Within HSE06, tetragonal Tl2SeCl4 (P4/mmm) is found to have a calculated band gap of 2.63 eV.

Within r²SCAN, NbPO5 (Pc) (no spin) is found to have a volume of 14.2 Å³ per atom. Experiment gives NbPO5 (P4/n) a volume of 11.97 Å³/atom (298 K, diffraction).